Computed values

| Formula | Symmetry | Case | observed | Theory | Remark | Result |
|---|---|---|---|---|---|---|
| SrAg2PbCl6 | R-3, no. 148 | -0.75% [1-100] uniaxial strain | - | hybrid DFT (HSE06) | - | c-axis lattice parameter 20.35 Å; volumetric mass density 3.999 g/cm³; mean nearest-neighbour distance 2.715 Å; smallest first-neighbour distance of chlorine 2.666 Å; d_max from Cl to its first coordination shell 3.046 Å; avg. transverse strain εT 0.302 % |
| MgAg2SnTe4 | I-4 | -2.4% uniaxial strain along [100] | - | hybrid DFT (HSE06) | - | c-axis lattice parameter 12.89 Å; volumetric mass density 5.370 g/cm³; mean nearest-neighbour distance 2.783 Å; smallest first-neighbour distance of magnesium 2.794 Å; d_max from Mg to its first coordination shell 2.794 Å; avg. transverse strain εT 0.966 % |
| Pb2CuO4 | I4/mmm, no. 139 | - | - | DFT (r2SCAN) | doubtful: two programs disagree under PBEsol | c-axis lattice parameter 12.24 Å |
| MgLi2SiTe4 | I-42m | +2% uniaxial strain along [100] | - | DFT (r2SCAN) | - | c-axis lattice parameter 12.55 Å; volumetric mass density 3.925 g/cm³; mean nearest-neighbour distance 2.620 Å; smallest first-neighbour distance of lithium 2.731 Å; d_max from Li to its first coordination shell 2.736 Å; avg. transverse strain εT -0.785 % |
| NaLuPo2 | R-3m, no. 166 | +1.6% [11-20] uniaxial strain | - | DFT (r2SCAN) | - | c-axis lattice parameter 22.98 Å; volumetric mass density 7.672 g/cm³; mean nearest-neighbour distance 3.166 Å; smallest first-neighbour distance of lutetium 3.121 Å; d_max from Lu to its first coordination shell 3.139 Å; avg. transverse strain εT -0.400 % |
| Ta2GaC MAX phase | P63/mmc | +1.5% uniaxial strain along [1-100] | unstrained Ta2GaC (MAX phase, P63/mmc): a = 3.1, c = 13.57 Å; unstrained Ta2GaC (P63/mmc): density 13.05 g/cm³ (theoretical density from lattice parameters) | DFT (r2SCAN) | - | c-axis lattice parameter 13.48 Å; volumetric mass density 12.88 g/cm³; mean nearest-neighbour distance 2.335 Å; smallest first-neighbour distance of carbon 2.178 Å; d_max from C to its first coordination shell 2.191 Å; avg. transverse strain εT -0.407 % |
| macedonite (lead(II) titanate) | - | +2% [100] uniaxial strain | unstrained PbTiO3 (tetragonal perovskite, P4mm): a = 3.899, c = 4.153 Å (298 K) | DFT (r2SCAN) | doubtful: two programs disagree under PBEsol | c-axis lattice parameter 4.359 Å; smallest first-neighbour distance of oxygen 1.745 Å; avg. transverse strain εT -1.427 % |
| Fe5In | P4/mmm | - | - | DFT-PBEsol | - | c-axis lattice parameter 8.860 Å; mean bond length between the In site and its 14 nearest neighbours 2.823 Å |
| alpha-germanium(II) telluride | R3m, no. 160 | -0.8% equibiaxial strain in (10-10) | unstrained GeTe (R3m): a = 4.162, c = 10.672 Å (polycrystal, 295 K, XRD); unstrained GeTe (rhombohedral, low-temperature, R3m): density 6.2 g/cm³ (experimental density) | DFT (r2SCAN) | - | c-axis lattice parameter 10.93 Å; volumetric mass density 6.029 g/cm³; mean nearest-neighbour distance 2.806 Å; smallest first-neighbour distance of germanium 2.806 Å; d_max from Ge to its first coordination shell 3.271 Å |
| Hf2Ir2CoNiAl2 | P-4m2 | +1% uniaxial strain along [100] | - | DFT (r2SCAN) | - | c-axis lattice parameter 6.160 Å; volumetric mass density 12.77 g/cm³; mean nearest-neighbour distance 2.668 Å; smallest first-neighbour distance of nickel 2.673 Å; d_max from Ni to its first coordination shell 2.705 Å; avg. transverse strain εT -0.320 % |
| PdPt2Sb2 | R-3m | -2% uniaxial strain along [11-20] | - | DFT (r2SCAN) | - | c-axis lattice parameter 21.36 Å; volumetric mass density 12.37 g/cm³; mean nearest-neighbour distance 2.652 Å; smallest first-neighbour distance of antimony 2.616 Å; d_max from Sb to its first coordination shell 2.819 Å; avg. transverse strain εT 0.841 % |